DFT results

crystal  space group  system  functional  remark  result  measured
L10 NiFe  P4/mmm  (110) surface, 8.9 Å film  GGA-PBEsol  doubtful  near-E$_{F}$ spin polarization -70.02 %  -
ζ′-Au$_{5}$Sn  -  +2.4% strain applied along the [0001] axis  r²SCAN  -  mean density of states in a window of roughly ±0.2 eV centred on E$_{F}$ 0.233 states/eV per atom; orientationally averaged unscreened plasma frequency 6.203 eV; intraband plasma frequency ω$_{p}$ (E ∥ ab) 6.669 eV; c-axis Drude plasma frequency 5.147 eV; mean ρ$_{0}$ × λ over crystal directions 13.82 10⁻¹⁶ Ω m²; resistivity–mean free path product in the basal plane 11.79 10⁻¹⁶ Ω m²  -
MgO  Fm-3m  +6.75% shear strain between [001] and [110]  HSE  -  computed E$_{g}$^dir 6.132 eV  unstrained MgO (magnesia, Fm-3m): band gap = 7.8 eV
GaBAsSb  R3m  -  r²SCAN  -  wavenumber of the lowest-lying optical phonon at the Brillouin zone centre (negative if imaginary) 76.48 cm-1  -
LaBi$_{2}$I$_{4}$Br  P2$_{1}$/m  -  r²SCAN+rVV10  -  computed E$_{gap}$ 1.56 eV  -
ZrO(TeO3)  P21/c  -  r²SCAN+D4  -  computed smallest valence-to-conduction band separation at the same k-point 4.11 eV  -
BaSiN$_{2}$  Cmce  -  HSE  -  computed smallest valence-to-conduction band separation at the same k-point 4.30 eV  optical gap = 4.1 eV (roughly, at an unstated temperature)
SrBe$_{2}$As$_{2}$  P$\bar{3}$m1  -  r²SCAN, of the electrons alone, at long wavelengths  -  birefringence 0.120; refractive index n 3.018  -
tetragonal EuTiO$_{3}$  -  -  r²SCAN  -  ΔH$_{f}$ -3.47 eV atom⁻¹  -
LiRuAl$_{2}$  P4/mmm  -  r²SCAN  -  ΔH$_{f}$ -0.53 eV atom⁻¹  -
KAgF$_{4}$  C2/m  -  r²SCAN  -  V/N 16.9 Å³/atom  KAgF4 (I4/mcm): volume = 16.17 Å³/atom (diffraction)
Si-containing Ge(001) at +0.5% strain in equilibrium with a reservoir of Sb at Δμ = −0.2 eV  -  -  VASP (PBE)  -  E$_{surf}$ 0.402 J m-2; clearing potential Δμ$_{clear}$ -0.639 eV; separation from the nearest phase boundary 0.44 eV; ΔE$_{seg}$ 0.0542 eV  -
Bi$_{2}$Sb$_{4}$Te$_{3}$  P$\bar{3}$m1  spin-restricted  r²SCAN  -  computed E$_{gap}$ 0.00 eV  -
Li$_{10}$MnFeN$_{4}$  P6/mmm  -  r²SCAN  -  V/N 10.9 Å³/atom  -
CuTiS2  R3m  -  r²SCAN+rVV10  -  V/N 16.2 Å³/atom  -
RbAg$_{3}$Te$_{2}$  C2/m  -  r²SCAN+rVV10  -  effective mass of electrons 0.18 m₀  -
RbY$_{2}$SbS$_{5}$  C2/m  -  r²SCAN+rVV10  -  V/N 26.8 Å³/atom  -
RbSiH$_{3}$  R3m  -  r²SCAN  -  total magnetic moment per atom 0.00 Bohr magnetons per atom  -
CaGaSnH  P3m1  -  GGA-PBE  -  theoretical density 4.60 g/cc; energy relative to competing phases 49 meV/atom; cohesive energy of the solid 2.87 eV atom⁻¹  -
CdFeBr$_{4}$  R$\bar{3}$m  -  r²SCAN+rVV10  -  theoretical density 5.02 g/cc; energy relative to competing phases 15 meV/atom; cohesive energy of the solid 2.89 eV atom⁻¹  -
wurtzite CdS  P63mc  at 4.5 GPa  DFT-LDA  -  V/N 22.4 Å³/atom  CdS (P63mc) at ambient pressure: volume = 25.12 Å³/atom (diffraction)
SrCd  Pm$\bar{3}$m  -  DFT-LDA  -  mean density of states in a window of roughly ±0.2 eV centred on E$_{F}$ 0.643 states/eV per atom; mean Fermi speed 5.948 10⁵ m/s  -
K$_{2}$Na(BF$_{4}$)$_{3}$  C2  -  r²SCAN+rVV10  -  lowest optical phonon frequency at Γ 26 cm-1; max. Gamma-point phonon frequency (incl. LO/TO splitting) 1194 cm-1  -
ZnMnF$_{4}$  I4$_{1}$md  -  r²SCAN  -  total magnetic moment per atom 0.00 Bohr magnetons per atom  -
zinc-blende CdSe  F-43m  +1% biaxial strain in the (001) plane, other dimensions held  GGA-PBEsol  -  directionally averaged hole effective mass (harmonic mean) 0.125 m₀; E$_{strain}$ 1.588 meV/atom; mean biaxial stress (tension positive) 1.040 GPa  unstrained CdSe (P63mc): hole mass = 0.6 m_e
Ni$_{3}$CdN  Pm$\bar{3}$m  -  GGA-PBEsol  -  PBEsol (∂P/∂T)_V at room temperature 6.39 MPa/K  -
Nb$_{4}$Rh$_{3}$B$_{3}$  Pm$\bar{3}$m  -  r²SCAN  -  ΔH$_{f}$ -0.23 eV atom⁻¹  -
3C-SiC  F$\bar{4}$3m  biaxially strained by +3% in the (110) plane  PET-OMat-S (machine-learned potential)  -  E$_{strain}$ 29.84 meV/atom; mean biaxial stress (tension positive) 14.37 GPa  -
Y$_{3}$Sn$_{2}$Si  C2/m  -  r²SCAN  -  theoretical density 5.76 g/cc; energy relative to competing phases 32 meV/atom; cohesive energy of the solid 4.76 eV atom⁻¹; DOS at the Fermi level 0.50 per eV per atom  -
Cu$_{2}$In$_{3}$Si$_{6}$As$_{9}$  P1  -  HSE  -  total magnetic moment per atom 0.00 Bohr magnetons per atom  -
CaAl$_{2}$C$_{2}$  P$\bar{3}$m1  -  r²SCAN  -  theoretical density 3.021 g/cc; average nearest-neighbor distance 2.182 Å; a 3.461 Å; c lattice constant 6.256 Å; ⟨d$_{NN}$⟩ (Ca site, 12-fold coordination) 2.868 Å  -
CoF$_{3}$  C2/m  -  r²SCAN+U  -  ferromagnetic stabilization energy relative to the lowest competing magnetic order -158 meV per magnetic atom  -